| formula | symmetry | method | bulk modulus [GPa] | measured |
|---|---|---|---|---|
| tetragonal Ba2Ca2As2O | I4/mmm | DFT (PBEsol) | 50 | - |
| SnSi3 | Cmcm | DFT (r2SCAN) | 78 | - |
| tetragonal Ti4Rh5Al | P4/mmm | DFT (r2SCAN) | 206 | - |
| cubic ScHfNiIr | F-43m | DFT (r2SCAN) | 164 | - |
| orthorhombic Sr2CoO3H | Immm | DFT (r2SCAN) | 98 | - |
| rhombohedral ordered Ba0.25Sr0.25Ca0.5In | R-3m | DFT (r2SCAN) | 32 | - |
| cubic ZrNi4Ir | F-43m | DFT (r2SCAN) | 227 | - |
| monoclinic CsMgAl2F9 | C2/c | DFT (r2SCAN) | 68 | - |
| Ti2Ru4Ni2B | I4/mmm | DFT (PBEsol) | 256 | - |
| trigonal ordered Sn0.1875Ge0.75Si0.0625 | P3m1 | GFN1-xTB (tight binding) | 66 | - |
| tetragonal Ta5GaB2 | I4/mcm | DFT (r2SCAN) | 236 | - |
| kalininite (ZnCr2S4) | - | MS2 | 98 | bulk modulus 96 GPa (300 K, synchrotron powder XRD in a diamond anvil cell with helium) |
| tetragonal SmRu2Si2 | I4/mmm | DFT (r2SCAN) | 151 | - |
| tetragonal Y2Rh4Pt2B | I4/mmm | DFT (r2SCAN) | 192 | - |
| rhombohedral CrB2 | R-3m | DFT (r2SCAN) | 278 | CrB2 (P6/mmm): bulk modulus 230 GPa (powder, high-pressure X-ray diffraction) |
| half-Heusler TiCoSb | - | AM05 | 157 | - |